| formula | space group | case | method | remark | result | lab value |
|---|---|---|---|---|---|---|
| Sr2Zn2Sb3 | C2/m | - | r2SCAN+rVV10 | - | mean atomic volume 29 Å³ per atom | - |
| orthorhombic ordered W$_{0.5}$Mo$_{0.5}$Te$_2$ | Cmm2, no. 35 | hole carriers | HSE06 + SOC | - | peak relaxation-time-normalized power factor at 300 K 6.3 ×10¹⁰ W/(m K² s); peak relaxation-time-normalized power factor at 600 K 14 ×10¹⁰ W/(m K² s); peak relaxation-time-normalized power factor at 900 K 24 ×10¹⁰ W/(m K² s) | - |
| monoclinic KEu$_2$F$_8$ | C2/m, no. 12 | - | r2SCAN meta-GGA | - | number of electrons in occupied 3p states per K atom 6.0; centroid of the occupied K 3p PDOS (E$_F$ = 0) -9.41 eV; number of electrons in occupied 5d states per Eu atom 1.0; centroid of the occupied Eu 5d PDOS (E$_F$ = 0) -2.67 eV; number of electrons in occupied 4f states per Eu atom 5.9; centroid of the occupied Eu 4f PDOS (E$_F$ = 0) -1.26 eV | - |
| orthorhombic Ti$_3$ZrC$_3$ | Cmcm, no. 63 | - | MACE-MPA-0 (machine-learned potential) | - | lowest ω$_{opt}$(Γ) (< 0 if imaginary) 141.0 cm^-1 | - |
| (102) orthorhombic SrB$_2$O$_4$ surface | Pbcn, no. 60 | terminated by half a plane of O, with half a plane of B$_2$O$_2$, half a plane of SrO$_2$, half a plane of B$_2$O$_2$, half a plane of O and Sr beneath | r2SCAN meta-GGA | - | surface energy per unit area 0.5 J/m² | - |
| tetragonal Tl$_4$CdI$_6$ | P4/mnc, no. 128 | - | r2SCAN+rVV10 | - | number of electrons in occupied 6s states per Tl atom 1.9; mean energy of the filled thallium 6s states measured from the valence band edge -4.10 eV; number of electrons in occupied 6p states per Tl atom 1.0; number of electrons in occupied 4d states per Cd atom 10; mean energy of the filled cadmium 4d states measured from the valence band edge -8.00 eV; number of electrons in occupied 5p states per I atom 5.3 | - |
| tetragonal ordered MgTe$_{0.2}$Se$_{0.8}$ | I-4m2, no. 119 | hole carriers | HSE06 + SOC | - | thermoelectric power at 600 K and a carrier density of 1e+18 cm⁻³ 695 μV K⁻¹; thermoelectric power at 600 K and a carrier density of 1e+19 cm⁻³ 497 μV K⁻¹; thermoelectric power at 600 K and a carrier density of 1e+20 cm⁻³ 299 μV K⁻¹; thermoelectric power at 600 K and a carrier density of 1e+21 cm⁻³ 98 μV K⁻¹ | - |
| monoclinic ordered Sr$_{1.5}$Ca$_{1.5}$Ge$_5$ | C2, no. 5 | - | HSE12s | - | calculated band gap 0.0 eV | - |
| Cs2ZrCl6 | P-3m1 | +1.5% uniaxial strain along [1-100] | vdW-DF-cx | - | calculated band gap 3.6 eV | Cs2ZrCl6 (Fm-3m): optical gap = 4.77 eV (nanostructure, UV-visible absorption onset) |
| orthorhombic Cs3KRb2S6 | Imm2, #44 | - | DFT-LDA | - | calculated min. direct gap 1.805 eV | - |
| monoclinic Mg$_2$Ni$_7$ | C2/m, no. 12 | - | r2SCAN meta-GGA | - | mean atomic volume 12 Å³ per atom | - |
| La2Co2Rh3B4 | Fmmm | - | r2SCAN + SOC | - | magnetocrystalline anisotropy K 0.013 MJ/m³; magnetic anisotropy ΔE 0.0061 meV per magnetic atom | - |
| tetragonal MgInAlTe$_4$ | I-4, no. 82 | Cr substitutional on Mg | r2SCAN+rVV10 with HSE06 band edges | - | ZPL (h⁺ capture at q = -1) 1.42 eV; lattice relaxation energy for hole capture by the -1 charge state 0.15 eV; mean phonon energy of the q → q + 1 hole-capture transition with q = -1 20 meV; lower limit on the Huang–Rhys factor for hole capture by a center of charge -1 7.4; crossing-point barrier for nonradiative multiphonon hole capture by the center in charge state -1 2.75 eV; E$_{em}$ (radiative h⁺ capture, initial charge -1) 1.27 eV | - |
| trigonal BaSr$_2$ZnSi$_2$O$_8$ | P-3m1, no. 164 | -2.25% biaxial strain in the (11-20) plane | DFT (PBEsol) | - | E$_{strained}$ − E$_{unstrained}$ 9.939 meV per atom; direction-averaged in-plane stress σ$_{ip}$ (positive for tension) -5.685 GPa | - |
| Rh0.25Hf0.75Sn | P213 | random alloy | r2SCAN meta-GGA | - | mean nearest-neighbour Rh–Rh distance 3.52 Å; average Rh–Hf nearest-neighbor distance 3.40 Å; average Rh–Sn nearest-neighbor distance 2.90 Å; mean nearest-neighbour Hf–Hf distance 3.40 Å; average Hf–Sn nearest-neighbor distance 3.01 Å | - |
| rhombohedral CuZnSe$_2$ | R3m, no. 160 | - | r2SCAN meta-GGA | - | intraband plasma frequency 3.64 eV; RMS Fermi velocity 4.88 ×10⁵ m/s; product of electrical resistivity ρ and carrier mean free path λ 18.7 ×10⁻¹⁶ Ω m²; smallest intraband plasma frequency 3.20 eV; largest intraband plasma frequency 3.85 eV; resistivity × MFP along the best axis 16.6 ×10⁻¹⁶ Ω m² | - |
| TmPtAs | P63/mmc | - | r2SCAN meta-GGA | - | ⟨ε$_2$^inter⟩ (800–2500 nm) 23 | - |
| cubic KBaHgBi | F-43m, no. 216 | - | DFT (PBEsol) | doubtful | low-frequency dielectric constant 33 | - |
| LiF | Fm-3m | - | the Bethe-Salpeter equation (on r2SCAN's bands) | - | Bethe-Salpeter binding energy E$_b$ of the first singlet exciton 2.361 eV; energy separation from S$_1$ to the first bright excitonic state 0.000 meV; energy of the first non-dark singlet exciton relative to the lowest singlet 0.000 meV; total oscillator strength per unit volume of the lowest-energy bright exciton 31.49 per nm³; f$_{osc}$ (first bright exciton, optimal polarization) 31.5 per nm³; exciton singlet–triplet splitting 407.2 meV | exciton binding = 1.6 eV (an estimate from experimental data aided by calculation) |
| orthorhombic CaLaCuS$_3$ | Pnma, no. 62 | - | r2SCAN meta-GGA | - | energy above hull (E$_{hull}$) 26 meV per atom; crystal binding energy relative to isolated atoms 5.06 eV per atom; crystallographic density D$_x$ 4.41 g/cc | - |
| triclinic Sr$_{12}$Ti$_8$O$_{27}$ | P-1, no. 2 | - | r2SCAN+U | - | 24 component of the elastic stiffness tensor in Voigt notation -0.1 GPa; 25 component of the elastic stiffness tensor in Voigt notation 0.6 GPa; 26 component of the elastic stiffness tensor in Voigt notation 0.2 GPa; 34 component of the elastic stiffness tensor in Voigt notation 0.4 GPa; 35 component of the elastic stiffness tensor in Voigt notation 0.4 GPa; 36 component of the elastic stiffness tensor in Voigt notation 0.3 GPa | - |
| cubic Dy$_2$O$_3$ | - | interstitial Dy | HSE06 hybrid DFT | 4f levels left out | E(+2/+3) - E$_{VBM}$ 3.98 eV; E$_{CBM}$ - E(+2/+3) 1.50 eV; E(+1/+2) - E$_{VBM}$ 4.57 eV; E$_{CBM}$ - E(+1/+2) 0.91 eV; E(0/+1) - E$_{VBM}$ 4.74 eV; donor ionization energy (0/+1) 0.74 eV | - |
| Tl6UO12 | R-3 | - | r2SCAN meta-GGA | - | calculated direct gap E$_g$^dir 0.81 eV; calculated band gap with SOC 0.47 eV | - |
| monoclinic AsGe2Hg2P3 | C2 | Al substituting for Ge | r2SCAN with HSE06 band edges | - | acceptor ionization energy (-1/0) 0.01 eV; E$_{CBM}$ - E(-1/0) 0.48 eV | - |